With PBEsol+D3(BJ), we obtain for monoclinic C18H10F2N2 (P2_1/c, monoclinic) (remark: doubtful) a hole mass (harmonic mean over directions) of 7.229 m_e.
With r2SCAN, we obtain for IrPdPt2 (P4/mmm) a resistivity times mean free path along worst axis of 6.54 ×10⁻¹⁶ Ω m² and a spin polarisation of current of -9 %.
Calculations on monoclinic Ba2CN2Cl2 (C2/m, monoclinic) with r2SCAN+rVV10 yield a vibrational free energy (50 K) of 62 meV/atom, a vibrational free energy (100 K) of 58 meV/atom, a vibrational free energy (200 K) of 40 meV/atom, a vibrational free energy (298 K) of 12 meV/atom, a vibrational free energy (600 K) of -110 meV/atom and a vibrational free energy (1000 K) of -327 meV/atom.
With HSE06, we obtain for monoclinic AsP3 (Cm, monoclinic) an electronic permittivity of 8.87, a refractive index of 2.98, a birefringence of 0.951, a reflectance below the gap of 0.247 and an electronic polarisability of 15.6 Å³ per formula unit.
Calculations on trigonal Hf5K4O12 (P-3m1, trigonal) with r2SCAN yield a shear modulus of 66 GPa and a Young's modulus of 171 GPa.
With r2SCAN, we obtain for rhombohedral Zn17Sc2 (R-3m, rhombohedral) a volume of 15 Å³ per atom.
With r2SCAN, we obtain for monoclinic Mo3W8Ta (C2/m, monoclinic) an elastic constant (C11) of 521 GPa, an elastic constant (C12) of 185 GPa, an elastic constant (C13) of 186 GPa, an elastic constant (C22) of 482 GPa, an elastic constant (C23) of 225 GPa and an elastic constant (C33) of 482 GPa.
With r2SCAN, we obtain for hexagonal PtScGe (P6_3mc, hexagonal) an interband ε2 (0.5 eV) of 6.0, an interband ε2 (0.75 eV) of 22, an interband ε2 (1 eV) of 18, an interband ε2 (1.25 eV) of 11, an interband ε2 (1.5 eV) of 8.2 and an interband ε2 (2 eV) of 14.
With PBEsol+DMFT, we obtain for monoclinic Sn2Ni3Cu3 (Pm, monoclinic) (+1.2% biaxial strain in the (010) plane) a largest lasting moment of a d shell in the paramagnet of 0.071 μB, a largest instantaneous moment of a d shell of 0.960 μB and a mass enhancement of the quasiparticles of 1.288.
Calculations on orthorhombic BiMgSr2Sb (Cmc2_1, orthorhombic) (at 300 K) with r2SCAN+rVV10 yield a frequency below which heat is carried in 100 nm grains (50%) of 41 cm-1 and a frequency below which heat is carried in 100 nm grains (90%) of 96 cm-1.
With r2SCAN+rVV10 with HSE06 band edges, we obtain for I4/m Ti4O5(001) on I-42d SiO2(001) (remark: this method failed a lab check: a barrier's change between two metals on one substrate) an electron barrier of 2.53 eV and a hole barrier of 5.30 eV.
Calculations on orthorhombic SnGa3Sr (Imm2, orthorhombic) with r2SCAN yield a states at the Fermi level of 0.24 per eV per atom.
With r2SCAN with HSE06 band edges, we obtain for S-site Cl (ClS) in orthorhombic TaAgS3 (Cmcm, orthorhombic) (site 4c at 0 0.9 0.25, in the growth that favours it most) a formation energy with Fermi level in mid gap of 1.02 eV.
Calculations on rhombohedral In2MgSe2S2 (R-3m, rhombohedral) with r2SCAN+rVV10 yield a nearest neighbours (In–S) of 2.38 Å, a nearest neighbours (In–Se) of 2.62 Å and a nearest neighbours (Mg–S) of 2.63 Å.
Calculations on L12 Pd3La (Pm-3m, cubic) with r2SCAN yield a highest phonon energy of 20 meV.
With r2SCAN, we obtain for orthorhombic PtNbTiSi3 (Amm2, orthorhombic) a volume of 16 Å³ per atom.
Calculations on orthorhombic GaZnCo (Pmmm, orthorhombic) with r2SCAN + spin-orbit coupling yield an orbital moments (spins along c, Co) of 0.049 μB and an orbital moments (spins along a, Co) of 0.044 μB.
With r2SCAN+rVV10, we obtain for triclinic C24H24FeN6O2Se2 (P-1, triclinic) an electrons per atom (filled shells, N 2p) of 3.4, a band centre from the valence band top (filled shells, N 2p) of -5.83 eV, an electrons per atom (filled shells, H 1s) of 0.6, a band centre from the valence band top (filled shells, H 1s) of -7.49 eV, an electrons per atom (filled shells, Fe 3d) of 6.2 and a band centre from the valence band top (filled shells, Fe 3d) of -3.12 eV.
With r2SCAN, we obtain for orthorhombic SnNbTi2N (Cmcm, orthorhombic) a reflectance (450 nm) of 44 %, a reflectance (550 nm) of 46 %, a reflectance (633 nm) of 52 % and a reflectance (650 nm) of 53 %.
With rVV10, we obtain for orthorhombic CuRb2Cl4 (Cmce, orthorhombic) an isotropic shear modulus of 8.18 GPa, an isotropic Young's modulus of 21.7 GPa, an isotropic Poisson's ratio of 0.328, an elastic constant C11 of 49.0 GPa, an elastic constant C12 of 14.9 GPa and an elastic constant C13 of 14.8 GPa.
With r2SCAN+rVV10, we obtain for monoclinic Tl2Po3 (C2/c, monoclinic) an energy above hull of 8 meV/atom, a cohesive energy of 2.57 eV/atom, a density of 9.61 g/cm³ and a formation energy with spin-orbit coupling of -0.093 eV/atom.
Calculations on CeVSb3 (Pbcm) with r2SCAN+rVV10 yield a net moment of 0.1 μB per atom. In the lab, it shows a saturation moment per atom of 0.36 μB.
With HSE06, we obtain for monoclinic BS2F3 (C2/c, monoclinic) an electronic permittivity of 2.90, a refractive index of 1.70, a birefringence of 0.630, a reflectance below the gap of 0.068 and an electronic polarisability of 10.1 Å³ per formula unit.
Calculations on hexagonal Rh3Ca2Si (P6_3/mmc, hexagonal) with r2SCAN yield an interband ε2 (3 eV) of 11 and an interband ε2 (5 eV) of 4.8.